r²SCAN+rVV10 gives Hg3Se2Br2 (I2_13, No. 199) a volume per atom of 29 Å³/atom. In experiments on Hg3Se2Br2 (C2/m), the volume is 28.79 Å³/atom (diffraction).

r²SCAN+rVV10 gives AlTlPd2K (I4/mmm, No. 139) a mass density of 7.16 g/cc, a crystal binding energy relative to isolated atoms of 3.68 eV atom⁻¹ and a DOS at EF of 0.292 per eV per atom.

PET-OMAD-S (machine-learned potential) predicts that Sr3BaS4 (Pm-3m, No. 221) has a volume per atom of 28 Å³/atom.

PBE+D3(BJ) predicts that an isolated sheet of antimony oxybromide (P4/nmm, No. 129) (2L) has a cleavage energy of 0.3 J/m².